Within r2SCAN+U, F2 Mn3 O4 Si1 in Pnma (temperature: 600 K) is found to have a percentage ratio of third-order to harmonic forces under classical thermal sampling of 23, a percentage contribution of four-phonon processes to the scattering of heat-carrying phonons of 15 and a percentage of lattice thermal conductivity from wave-like tunnelling of 37.
Ca2 Cu3 Ge4 Mn1 in P-4m2 was studied in DFT (r2SCAN), where its elastic shear modulus equals 36.8 GPa, its elastic modulus (E) equals 96.1 GPa, its Poisson's ratio equals 0.31, its density ρ equals 5.81 g cm⁻³, its modulus of hydrostatic compression equals 82.4 GPa and its A^U equals 0.11.
silver aluminum diselenide in P3m1 was studied in DFT (r2SCAN), where its K/μ equals 2.80, its longitudinal speed of sound equals 4.26 km/s, its transverse elastic wave velocity v_t equals 2.09 km/s, its average sound velocity equals 2.35 km/s, its T_Debye equals 252 K and its κ_ph,min equals 0.61 W/mK.
Within DFT (r2SCAN), O15 Pd5 Sr6 in C2 is found to have a ΔH_f of -1.78 eV per atom.
C2/m HgCdO2(100) on Pmc21 ScAlN2(010) [wurtzite (10-10)] was studied in r2SCAN+rVV10 with HSE06 band edges, where its ΔE_v (HgCdO2 relative to ScAlN2) equals -1.08 eV and its ΔE_c (HgCdO2 relative to ScAlN2) equals -3.44 eV.
Within DFT (PBEsol), a neutral Ni vacancy (site 5 of 5) in MoFeNi14 in P4/mmm (32-atom cell, from the pure elements) is found to have a defect formation enthalpy ΔH_f of 1.84 eV.
Within r2SCAN+rVV10 shifted to the HSE06 gap, Sn2TeBr2 in R-3m is found to have a n_o(589 nm) of 4.48 and a RI at 589 nm (along c) of 3.92.
Within r2SCAN+U, B5 Cu1 Lu1 O10 in Ibam is found to have a ΔH_f of -2.67 eV per atom.
lead dichloride in P2_1/m ((100) biaxial strain, ε_∥ = +1.5%, ε_⊥ = 0) was studied in HSE06+BSE, where its n at 589 nm including e–h interaction equals 2.360. In experiments on unstrained PbCl2 (phase not stated), the refractive index is 2.2 (yellow light).
Within DFT (r2SCAN), F6 Fr2 Tl1 Y1 in Fm-3m is found to have a principal EFG component V_zz at the Fr site of 0.00 ×10²¹ V/m², a principal EFG component V_zz at the Tl site of 0.00 ×10²¹ V/m², a principal EFG component V_zz at the Y site of 0.00 ×10²¹ V/m², a principal EFG component V_zz at the F site of 0.83 ×10²¹ V/m² and a (V_xx − V_yy)/V_zz at the F site of 0.00.
Within DFT (r2SCAN), Ti4GeN3 in P63/mmc is found to have a plasma frequency of 4.3 eV, a square root of the mean-square Fermi velocity of 0.43 ×10⁶ m/s, a density of states at the Fermi level for both spins of 0.43 per eV per atom, a λ_e-ph of 0.55, a transport e-ph coupling strength (λ_tr) of 0.59 and an energy below which phonons contribute 50% of the transport coupling constant λ_tr of 30 meV.
Nb5Se2 in I4/mmm was studied in r2SCAN+D3(BJ), where its lowest zone-centre optic mode frequency (negative when imaginary) equals 23.33 1/cm.
titania in C2/c was studied in DFT (r2SCAN), where its ΔH_f equals -3.22 eV per atom. In the lab, TiO2 (rutile, P42/mnm) shows a formation enthalpy of -945 kJ/mol (298.15 K).
Within DFT (r2SCAN), Ca3WO6 in Fm-3m is found to have a ΔH_f of -2.85 eV per atom. Experiment gives Ca3WO6 (P21/c) a formation enthalpy of -2930 kJ/mol (298 K, thermochemical tables).
Within hybrid DFT (HSE06), the Ti self-interstitial in N2 Sr1 Ti1 in P4/nmm (remark: further charges may be stable) is found to have a (+3/+4) defect level above the top of the valence band of 1.85 eV, a (+3/+4) defect level below the bottom of the conduction band of 0.11 eV, a (+2/+3) defect level above the top of the valence band of 1.89 eV, a (+2/+3) defect level below the bottom of the conduction band of 0.06 eV, a (+1/+2) defect level above the top of the valence band of 1.93 eV and a (+1/+2) defect level below the bottom of the conduction band of 0.03 eV.
The (010) face of ordered Ge0.75Si0.25O2 in Cmmm was studied in DFT (r2SCAN), where its E_vac − E_VBM equals 8.17 eV.
Within r2SCAN+rVV10 with HSE06 band edges, P63mc Ru7B3(11-20) on Immm LiC(101) (remark: this method failed a lab check: a barrier's change between two metals on one substrate) is found to have an electron injection barrier of 1.14 eV and a hole injection barrier of 3.51 eV.
In1 Mn1 Sc1 Se3 in Cmcm was studied in hybrid DFT (HSE06), where its calculated band gap E_g equals 1.68 eV.
Within hybrid DFT (HSE06), B1 Ni1 Rh2 Sc1 in P4/mmm (ε_biax = +3% in the (110) plane) is found to have a lowest zone-centre optic mode frequency (negative when imaginary) of 114.3 1/cm.
Ag1 Au1 V1 in C2/m (m/n superlattice, m = 2, n = 2) was studied in DFT (r2SCAN), where its density ρ equals 12.05 g cm⁻³, its mean distance to the closest neighbouring atom equals 2.495 Å, its lattice parameter a equals 4.958 Å, its unit-cell parameter b equals 8.472 Å, its lattice parameter c equals 9.427 Å and its angle between the a and c axes of the conventional cell equals 97.93 deg.
Within DFT (r2SCAN), Ge2 Ir1 Ni5 in Pbam is found to have a magnetization M of 0.15 Bohr magnetons per atom.
amorphous Si50Mg31Ti10Y9 oxynitride with 32% N was studied in DFT (r2SCAN) (remark: a learned potential made the glass), where its formation energy per atom equals -2.394 eV per atom.
Within revTPSS, B2 Co2 Ta1 in I4/mmm (ε_biax = -0.75% in the (110) plane) is found to have a density of states within about 0.2 eV of the Fermi energy of 0.526 states/eV per atom.
RbCaTiBr6 in C2/c was studied in r2SCAN+U+rVV10, where its μ_Ti equals 0.89 μB.